DFT results

| Formula | Symmetry | Functional | Remark | Result | expt. |
|---|---|---|---|---|---|
| Ce2Pt2Cd | P4/mbm | r²SCAN | - | energy above the convex hull 0.0 meV/atom; atomisation energy per atom 5.10 eV per atom; D(EF) 1.17 per eV per atom; bare Sommerfeld coefficient 13.75 mJ/(mol K²); crystallographic density Dx 11.03 g/cm³; heat of formation with spin-orbit effects included -0.995 eV per atom | - |
| NiW₄Hf₉ | P6₃/mmc, No. 194 | r²SCAN | - | energy above the convex hull 0.0 meV/atom; atomisation energy per atom 6.85 eV per atom; D(EF) 0.91 per eV per atom; bare Sommerfeld coefficient 30.0 mJ/(mol K²); crystallographic density Dx 14.47 g/cm³; heat of formation with spin-orbit effects included -0.149 eV per atom | - |
| Mo₅Sr₄BaO₁₅ | P4/mmm, No. 123 | r²SCAN+U | - | energy above the convex hull 29 meV/atom; D(EF) 0.12 per eV per atom; bare Sommerfeld coefficient 7.2 mJ/(mol K²); crystallographic density Dx 6.15 g/cm³ | - |
| Zn₂PtTi₂ | I4/mmm, No. 139 | r²SCAN | - | energy above the convex hull 73 meV/atom; atomisation energy per atom 4.12 eV per atom; D(EF) 0.42 per eV per atom; bare Sommerfeld coefficient 4.90 mJ/(mol K²); crystallographic density Dx 9.27 g/cm³; heat of formation with spin-orbit effects included -0.517 eV per atom | - |
| Zr2MoPt | P4/mmm | r²SCAN | - | energy above the convex hull 38 meV/atom; atomisation energy per atom 6.29 eV per atom; D(EF) 0.63 per eV per atom; bare Sommerfeld coefficient 5.92 mJ/(mol K²); crystallographic density Dx 10.64 g/cm³; heat of formation with spin-orbit effects included -0.610 eV per atom | - |
| Zr₄CN₃ | Pm3̄m, No. 221 | r²SCAN | - | energy above the convex hull 5 meV/atom; atomisation energy per atom 7.33 eV per atom; D(EF) 0.29 per eV per atom; bare Sommerfeld coefficient 5.52 mJ/(mol K²); crystallographic density Dx 7.07 g/cm³ | - |
| SnNbHf₂ | P4/mmm, No. 123 | r²SCAN | - | energy above the convex hull 12 meV/atom; atomisation energy per atom 5.88 eV per atom; D(EF) 0.63 per eV per atom; bare Sommerfeld coefficient 5.92 mJ/(mol K²); crystallographic density Dx 11.58 g/cm³; heat of formation with spin-orbit effects included -0.281 eV per atom | - |
| Au₂BaSi₂ | Fddd, No. 70 | r²SCAN | - | energy above the convex hull 36 meV/atom; atomisation energy per atom 4.14 eV per atom; D(EF) 0.29 per eV per atom; bare Sommerfeld coefficient 3.40 mJ/(mol K²); crystallographic density Dx 8.49 g/cm³; heat of formation with spin-orbit effects included -0.514 eV per atom | - |
| NiTl₃Cl₆ | P2₁/c, No. 14 | r²SCAN+U+rVV10 | - | energy above the convex hull 67 meV/atom; D(EF) 0.13 per eV per atom; bare Sommerfeld coefficient 3.1 mJ/(mol K²); crystallographic density Dx 5.65 g/cm³; heat of formation with spin-orbit effects included -0.971 eV per atom | - |
| CuPtTi | Cmcm, No. 63 | r²SCAN | - | energy above the convex hull 71 meV/atom; atomisation energy per atom 5.36 eV per atom; D(EF) 0.61 per eV per atom; bare Sommerfeld coefficient 4.35 mJ/(mol K²); crystallographic density Dx 11.98 g/cm³; heat of formation with spin-orbit effects included -0.608 eV per atom | - |
| FePt8 | I4/mmm | r²SCAN | - | energy above the convex hull 0.0 meV/atom; atomisation energy per atom 5.74 eV per atom; D(EF) 0.84 per eV per atom; bare Sommerfeld coefficient 17.73 mJ/(mol K²); crystallographic density Dx 19.86 g/cm³; heat of formation with spin-orbit effects included -0.155 eV per atom | - |
| ordered WTe₁.₅Se₀.₅ | Pm, No. 6 | r²SCAN+rVV10 | - | energy above the convex hull 17 meV/atom; atomisation energy per atom 4.72 eV per atom; D(EF) 0.17 per eV per atom; bare Sommerfeld coefficient 1.20 mJ/(mol K²); crystallographic density Dx 9.00 g/cm³; heat of formation with spin-orbit effects included -0.204 eV per atom | - |
| lanthanum dialuminide (LaAl₂) | P6₃/mmc, No. 194 | r²SCAN | - | energy above the convex hull 21 meV/atom; atomisation energy per atom 4.22 eV per atom; D(EF) 0.74 per eV per atom; bare Sommerfeld coefficient 5.22 mJ/(mol K²); crystallographic density Dx 4.74 g/cm³ | LaAl2 (Fd-3m): density = 4.74 g/cm³ (X-ray density); LaAl2 (cubic Laves, Fd-3m): Sommerfeld coefficient = 11.01 mJ/(mol K²) (specific heat) |
| CdCu₂Zr | Fm3̄m, No. 225 | r²SCAN | - | energy above the convex hull 2 meV/atom; atomisation energy per atom 3.81 eV per atom; D(EF) 0.33 per eV per atom; bare Sommerfeld coefficient 3.16 mJ/(mol K²); crystallographic density Dx 8.58 g/cm³ | - |
| SrPd2Si2 | P4/nmm | r²SCAN | - | energy above the convex hull 30 meV/atom; atomisation energy per atom 4.60 eV per atom; D(EF) 0.44 per eV per atom; bare Sommerfeld coefficient 5.15 mJ/(mol K²); crystallographic density Dx 6.39 g/cm³ | - |
| Sr2PdZn7 | P-4m2 | r²SCAN | - | energy above the convex hull 40 meV/atom; atomisation energy per atom 2.11 eV per atom; D(EF) 0.48 per eV per atom; bare Sommerfeld coefficient 11.4 mJ/(mol K²); crystallographic density Dx 6.16 g/cm³ | - |
| Al₅Pd₃La₂ | Ibam, No. 72 | r²SCAN | - | energy above the convex hull 21 meV/atom; atomisation energy per atom 4.63 eV per atom; D(EF) 0.50 per eV per atom; bare Sommerfeld coefficient 11.8 mJ/(mol K²); crystallographic density Dx 6.12 g/cm³ | - |
| La₈GeP₃Te₄ | R3̄m, No. 166 | r²SCAN+rVV10 | - | energy above the convex hull 0.0 meV/atom; atomisation energy per atom 5.47 eV per atom; D(EF) 0.42 per eV per atom; bare Sommerfeld coefficient 15.8 mJ/(mol K²); crystallographic density Dx 5.99 g/cm³; heat of formation with spin-orbit effects included -1.811 eV per atom | - |
| Rh₃NiLa₄ | Pmm2, No. 25 | r²SCAN | - | energy above the convex hull 20 meV/atom; atomisation energy per atom 5.25 eV per atom; D(EF) 0.42 per eV per atom; bare Sommerfeld coefficient 7.92 mJ/(mol K²); crystallographic density Dx 8.17 g/cm³ | - |
| Ca6Au5As | Immm | r²SCAN | - | energy above the convex hull 46 meV/atom; atomisation energy per atom 3.62 eV per atom; D(EF) 0.41 per eV per atom; bare Sommerfeld coefficient 11.8 mJ/(mol K²); crystallographic density Dx 7.65 g/cm³; heat of formation with spin-orbit effects included -0.907 eV per atom | - |
| La₄As₃Te | Pmmm, No. 47 | r²SCAN+rVV10 | - | energy above the convex hull 19 meV/atom; atomisation energy per atom 5.44 eV per atom; D(EF) 0.28 per eV per atom; bare Sommerfeld coefficient 5.20 mJ/(mol K²); crystallographic density Dx 6.19 g/cm³; heat of formation with spin-orbit effects included -1.865 eV per atom | - |
| InMgSr₂ | Cmcm, No. 63 | r²SCAN | - | energy above the convex hull 0.0 meV/atom; atomisation energy per atom 2.29 eV per atom; D(EF) 0.50 per eV per atom; bare Sommerfeld coefficient 4.68 mJ/(mol K²); crystallographic density Dx 3.75 g/cm³ | - |
| Pt₃Tm | Pm3̄m, No. 221 | r²SCAN | 4f levels left out | energy above the convex hull 0.0 meV/atom; D(EF) 0.72 per eV per atom; bare Sommerfeld coefficient 6.84 mJ/(mol K²); crystallographic density Dx 18.77 g/cm³; heat of formation with spin-orbit effects included -1.137 eV per atom | formation enthalpy = -364.4 kJ/mol, or -0.9442 eV/atom (powder, direct synthesis calorimetry) |
| Mg3Cu4Zn2 | C2/m | r²SCAN | - | energy above the convex hull 0.0 meV/atom; atomisation energy per atom 2.81 eV per atom; D(EF) 0.36 per eV per atom; bare Sommerfeld coefficient 7.56 mJ/(mol K²); crystallographic density Dx 5.80 g/cm³ | - |